[r2SCAN+rVV10] CsRbSe2H2 (space group Pm, monoclinic): field gradient Vzz (Cs) = 3.22 ×10²¹ V/m², field gradient's asymmetry (Cs) = 0.02, quadrupole coupling size (Cs) = 0.267 MHz, highest NQR line (Cs) = 0.057 MHz, field gradient Vzz (Rb) = 1.42 ×10²¹ V/m², field gradient's asymmetry (Rb) = 0.09
[BEEF-vdW] TaBiMgBaO6 (space group F-43m, cubic): calculated smallest direct gap = 1.377 eV
[r²SCAN] VCr4Al (space group P4/mmm): shear modulus = 95.0 GPa, Young's modulus = 224 GPa, Poisson ratio = 0.18, density = 5.95 g/cm³, hydrostatic bulk modulus = 115 GPa, universal anisotropy index = 0.01
[r2SCAN+rVV10] Bi2Ni (space group Pnma, orthorhombic): mean Bader basin volume (Ni) = 13.7 Å³, mean Bader basin volume (Bi) = 28.2 Å³
[r2SCAN+rVV10 with HSE06 band edges] rhombohedral MgTiO3(01-12) with an orthorhombic Gd3NbO7(010) overlayer (remark: 4f levels left out): valence offset (film less substrate) = 1.40 eV, conduction offset (film less substrate) = 0.388 eV
[HSE] ZrHfO4 (space group Pc, monoclinic), V_O-N_O pair, ordered alloy phase (remark: a level of N_O–v_O may be missing; shallow levels aren't counted): lowest stable charge = -3 e
[HSE] GaAlB2O6 (space group R-3, rhombohedral): calculated least direct gap = 7.15 eV, calculated band gap with spin-orbit coupling = 7.14 eV
[HSE] TaAuAg (space group P4/nmm), (110) surface, 8.1 Å film (remark: doubtful: it includes the strain energy of another functional's geometry): surface energy = 1.67 J/m2
[r²SCAN] rock-salt NaCl, structure from r2SCAN with the rVV10 vdW correction: electronic permittivity = 2.43 [experiment: electronic permittivity 2.33 (square of refractive index)]
[r²SCAN] Gd/ZnSe(110) metal-semiconductor junction: interface energy = -2.55 J/m²
[r²SCAN] (110) Al12Mo surface (space group Im-3, cubic): work function = 4.02 eV
[r²SCAN] Mg3BN3 (space group P4/mmm, tetragonal), +1.6% (001) biaxial strain: volume = 10.9 Å³/atom [experiment: unstrained Mg3BN3 (P63/mmc): volume 12.46 Å³/atom (diffraction)]
[r2SCAN+rVV10] SnPbTe2 (space group R3m, rhombohedral): thermal pressure at 300 K (a) = 1.3 MPa/K, thermal pressure at 300 K (b) = 1.3 MPa/K, thermal pressure at 300 K (c) = 0.65 MPa/K
[PET-OMat-S (machine-learned potential)] SrZrCu2 (space group P4/mmm): bulk modulus = 56 GPa
[HSE06 with spin–orbit coupling] YKTe2 (space group R-3m, rhombohedral), p-type carriers: Seebeck coefficient at 900 K (doping 1e+18 per cm³) = 560 μV/K, Seebeck coefficient at 900 K (doping 1e+19 per cm³) = 363 μV/K, Seebeck coefficient at 900 K (doping 1e+20 per cm³) = 183 μV/K, Seebeck coefficient at 900 K (doping 1e+21 per cm³) = 68 μV/K
[r2SCAN+rVV10 with HSE06 band edges] CuGa2AsTe2 (space group I-4m2), N on Te's site, in the growth that favours it most: formation energy with Fermi level in mid gap = 2.24 eV
[HSE06 with spin–orbit coupling] Ba3Te2O9 (space group P63/mmc, hexagonal), conduction electrons: highest power factor over relaxation time (300 K) = 2.6 ×10¹⁰ W/(m K² s), highest power factor over relaxation time (600 K) = 7.4 ×10¹⁰ W/(m K² s), highest power factor over relaxation time (900 K) = 12 ×10¹⁰ W/(m K² s)
[r²SCAN] Al3PdNi2 (space group P4/mmm, tetragonal): electrons per atom (filled shells, Ni 3d) = 9.0, band centre from the Fermi level (filled shells, Ni 3d) = -2.36 eV, electrons per atom (filled shells, Pd 4d) = 9.4, band centre from the Fermi level (filled shells, Pd 4d) = -4.19 eV, electrons per atom (filled shells, Al 3p) = 2.3, band centre from the Fermi level (filled shells, Al 3p) = -4.50 eV
[DFT-LDA] Hf3Ba3As2P4 (space group P-1, triclinic) (remark: doubtful: it includes the strain energy of another functional's geometry): formation energy = -1.12 eV/atom
[r²SCAN] AlGa2Ni5 (space group I4/mmm, tetragonal): field gradient Vzz (Ga) = -3.42 ×10²¹ V/m², field gradient's asymmetry (Ga) = 0.00, quadrupole coupling size (Ga) = 14.2 MHz, highest NQR line (Ga) = 7.08 MHz, field gradient Vzz (Al) = 0.21 ×10²¹ V/m², field gradient's asymmetry (Al) = 0.00
[r2SCAN with spin–orbit coupling] Ca2PO4Cl (space group Pbcm, orthorhombic), conduction electrons: Seebeck coefficient at 600 K (doping 1e+18 per cm³) = -509 μV/K, Seebeck coefficient at 600 K (doping 1e+19 per cm³) = -314 μV/K, Seebeck coefficient at 600 K (doping 1e+20 per cm³) = -137 μV/K, Seebeck coefficient at 600 K (doping 1e+21 per cm³) = -42 μV/K
[r²SCAN] Ag5SF2 (space group Cm, monoclinic): colour CIELAB (L*) = 64, colour CIELAB (a*) = 3, colour CIELAB (b*) = 7, colour CIELAB (C*) = 7
[RPA@r2SCAN] V3TiB4 (space group Cm, monoclinic): energy of mixing from VB and TiB in the Cmcm structure = -0.106 meV/atom
[HSE06+D3] COSe (space group R3m, rhombohedral), +1.5% (10-10) biaxial strain (remark: doubtful): hole mass (harmonic mean over directions) = 2.777 m_e
[DD-RSH-CAM] MgTe (space group F-43m, cubic), +0.8% (001) biaxial strain: calculated band gap = 3.56 eV [experiment: unstrained MgTe (F-43m): band gap 3.67 eV (2 K)]
[r2SCAN+U+rVV10] MnSbF2 (space group R-3m, rhombohedral): plasma frequency = 6.38 eV, rms Fermi velocity = 11.7 ×10⁵ m/s, resistivity times mean free path = 15.7 ×10⁻¹⁶ Ω m², lowest plasma frequency = 0.19 eV, highest plasma frequency = 7.82 eV, resistivity times mean free path along best axis = 10.5 ×10⁻¹⁶ Ω m²
[GGA-PBEsol] Ti2MnSe4 (space group C2/m, monoclinic), 120° magnetic spiral: mean distance to the nearest neighbour = 2.533 Å
[r²SCAN] Ni3Si8 (space group P-3m1, trigonal): calculated band gap = 0.00 eV
[r2SCAN+rVV10] SrCa2PbSe4 (space group P2/m): mean Bader basin volume (Sr) = 19.1 Å³, mean Bader basin volume (Ca) = 14.1 Å³, mean Bader basin volume (Pb) = 25.5 Å³, mean Bader basin volume (Se) = 37.4 Å³
[r²SCAN] Pt4ZrSc3 (space group I4/mmm, tetragonal): reflectance (450 nm) = 15 %, reflectance (550 nm) = 55 %, reflectance (633 nm) = 60 %, reflectance (650 nm) = 62 %
[GGA-PBEsol] ZrLa4N5 (space group I4/m, tetragonal) (remark: without LO-TO splitting): highest zone-center phonon = 452 cm-1
[r²SCAN] Pt2AuZn (space group P4/mmm): volume = 15.3 Å³/atom